DFT results

Within r²SCAN, of the electrons alone, at long wavelengths, Ca$_{2}$PbO$_{4}$ (Pbam, #55) is found to have a birefringence of 0.100 and a refractive index of 2.066.
C$_{6}$H$_{12}$ClNO$_{3}$ (P2$_{1}$, #4) was studied in hybrid DFT (HSE06), where its computed band gap equals 6.20 eV.
Within DFT (r2SCAN), alpha-Sr$_{2}$GeN$_{2}$ is found to have a rms displacement along one axis at 298 K (Sr) of 0.085 Å, a rms displacement along one axis at 298 K (Ge) of 0.084 Å and a rms displacement along one axis at 298 K (N) of 0.091 Å.
Within DFT (PBEsol), K$_{3}$HCl$_{2}$ (P$\bar{3}$m1, #164) (+1.5% strain along the [11$\bar{2}$0] axis, no transverse cell relaxation) is found to have a lowest optical phonon at the zone centre (negative if imaginary) of 63.90 cm⁻¹, a mean electronic relative permittivity of 2.499 and a long-wavelength refractive index (mean over directions) of 1.581.
Within DFT (r2SCAN), TiTa$_{14}$V$_{3}$C$_{9}$ (P3, #143) is found to have a formation energy of -0.65 eV/atom.
Within DFT (r2SCAN), Fe4IrCoSi2 (P-4m2) is found to have a volume of 11.5 Å³/atom.
Cu$_\text{Li}$ in Li$_{4}$SeO$_{5}$ (C2/c, #15) (8f site, fractional coordinates 0.11, 0.17, 0.44) was studied in r²SCAN with HSE06 band edges, where its unpaired electrons (charge +2) equals 0.00, its unpaired electrons (charge +1) equals 1, its unpaired electrons (charge 0) equals 0.00 and its unpaired electrons (charge -2) equals 0.00.
CaZr$_{4}$Zn$_{5}$ (P4/mmm, #123) was studied in DFT (r2SCAN), where its unscreened plasma energy of free electrons equals 2.28 eV, its least unscreened plasma energy over polarisations equals 1.10 eV, its lowest plasmon equals 14.40 eV, its sunlight absorbed by an opaque piece equals 45 %, its daylight through a 10 nm film equals 20 % and its width of hyperbolic range equals 0.00 eV.
CoNiGaAs (Pmn2$_{1}$, #31) was studied in DFT (r2SCAN), where its bulk modulus equals 144 GPa.
CaSnO3 (R-3) was studied in AM05, where its bulk modulus equals 123 GPa. Experiment gives CaSnO3 (Pnma) a bulk modulus of 163 GPa (high-pressure diffraction).
C2H4N4 (P21/c) (at 1.5 GPa) was studied in r²SCAN+D3(BJ), where its lowest optical phonon at the zone centre (negative if imaginary) equals 37.37 cm⁻¹.
Within hybrid DFT (HSE06), LiH$_{2}$PO$_{4}$ (Pna2$_{1}$, #33) is found to have a computed least direct gap of 7.62 eV.
Within HSE06+SOC, SnGe3S4 (Pm) is found to have a undoped conductivity over relaxation time (900 K) of 0.0013 ×10¹⁸ per Ω m s.
ScZrIn3 (P21/c) was studied in DFT (r2SCAN), where its states at the Fermi level equals 0.57 per eV per atom.
Tl$_{2}$SrPb$_{2}$Se$_{4}$ (C2/m, #12) was studied in r²SCAN+rVV10, where its formation energy equals -0.85 eV/atom.
a Fm$\bar{3}$m MgS (100)/Ima2 Ca$_{2}$Al$_{2}$O$_{5}$ (110) junction was studied in r²SCAN+rVV10, where its work of separation equals 0.981 J/m², its shortest distance across equals 1.94 Å and its interface dipole equals 0.294 eV.
Sn$_\text{Bi}$ in BiInTe$_{2}$ (R3m, #160) (optimal growth conditions for forming the defect) was studied in r²SCAN+rVV10 with HSE06 band edges (remark: The perfect crystal gains by a distortion that a defect or a carrier set off in another calculation, so it is probably unstable at 0 K, and these numbers are for the undistorted form), where its formation energy with Fermi level at valence band top (charge 0) equals -0.03 eV and its formation energy with Fermi level at valence band top (charge -1) equals -0.02 eV.
Within DFT (r2SCAN), ZrFe6Sn6 (P6/mmm) (remark: metallic, and in good metals electrons carry most of the heat) is found to have a bulk over shear modulus of 1.71, a longitudinal sound speed of 4.90 km/s, a transverse sound speed of 2.81 km/s, a mean sound speed of 3.12 km/s, a Debye temperature of 360 K and a minimum lattice thermal conductivity of 0.88 W/(m K).
Hf3Pd12Bi (P4/mmm) was studied in DFT (r2SCAN), where its states at the Fermi level equals 0.37 per eV per atom.
Within DFT (r2SCAN), Ti$_{5}$Os(010) surface (Cmmm, #65) is found to have a surface energy of 2.33 J/m2.
Au$_{2}$BrI (P$\bar{4}$2$_{1}$m, #113) (pressurized to 2 GPa) was studied in r²SCAN+D3(BJ), where its change in volume equals -7.606 %.
PdPbF$_{6}$ (R$\bar{3}$, #148) ((0001) plane strained biaxially by -1%) was studied in DFT (PBEsol), where its lowest optical phonon at the zone centre (negative if imaginary) equals 89.74 cm⁻¹, its mean electronic relative permittivity equals 3.935 and its long-wavelength refractive index (mean over directions) equals 1.984.
Within HISS+SOC, Ta4Pt5Pd (P4/mmm) (+3% uniaxial strain along [100]) is found to have a computed band gap of 0.00 eV.
Within r²SCAN+rVV10 with HSE06 band edges, I$\bar{4}$2d SiO$_{2}$ (001) covered by Fm$\bar{3}$m MgO (100) is found to have a valence offset (film less substrate) of 1.55 eV and a conduction offset (film less substrate) of 0.42 eV.
Ca2Ru2Ga (Immm) was studied in DFT (r2SCAN), where its interband ε2 (0.5 eV) equals 21, its interband ε2 (0.75 eV) equals 17, its interband ε2 (1 eV) equals 19, its interband ε2 (1.25 eV) equals 18, its interband ε2 (1.5 eV) equals 19 and its interband ε2 (2 eV) equals 18.
Pd12PtAu3 (P4/mmm) was studied in DFT (r2SCAN), where its mean Bader basin volume (Pd) equals 14.9 Å³, its mean Bader basin volume (Pt) equals 16.9 Å³ and its mean Bader basin volume (Au) equals 17.2 Å³.
CsCl-type CoSi (Pm$\bar{3}$m, #221) (uniaxially strained by +1% along [001]) was studied in HSE12s, where its density of states within about 0.2 eV of the Fermi level equals 0.118 states/eV per atom, its spin polarisation near the Fermi level equals 36.00 %, its largest spin moment on one atom equals 1.196 μB, its energy relative to the unstrained cell equals 0.434 meV/atom and its uniaxial stress, positive in tension equals 1.479 GPa.
Within DFT (r2SCAN), neutral V$_\text{O}$ in Ge$_{5}$O(AsO$_{4}$)$_{6}$ (R$\bar{3}$, #148) (in the oxygen-rich limit) is found to have a formation energy of 2.22 eV.
Within DFT (r2SCAN), rutile GeO$_{2}$ (P4$_{2}$/mnm, #136) (+1.8% [001]/[100] shear strain) is found to have a mean distance to the nearest neighbour of 1.868 Å, a shortest distance from O to its first shell of neighbours of 1.868 Å and a longest distance from O to its first shell of neighbours of 1.908 Å.
Pd$_{15}$AuSn$_{4}$ (P4/mmm, #123) was studied in DFT (r2SCAN), where its colour CIELAB (L*) equals 84, its colour CIELAB (a*) equals -2, its colour CIELAB (b*) equals 4 and its colour CIELAB (C*) equals 4.
Within DFT (r2SCAN), Pd$_{3}$AuIn (Cmcm, #63) is found to have a lattice constant a of 4.618 Å, a lattice constant b of 12.68 Å, a lattice constant c of 5.725 Å, a density of 12.51 g/cm³, a mean distance to the nearest neighbour of 2.761 Å and a shortest distance between two atoms of 2.753 Å.
Within HSE06+SOC, n-type conduction in apatite-type Sr$_{10}$(PO$_{4}$)$_{6}$S is found to have a highest power factor over relaxation time (300 K) of 3.7 ×10¹⁰ W/(m K² s), a highest power factor over relaxation time (600 K) of 9.5 ×10¹⁰ W/(m K² s) and a highest power factor over relaxation time (900 K) of 14 ×10¹⁰ W/(m K² s).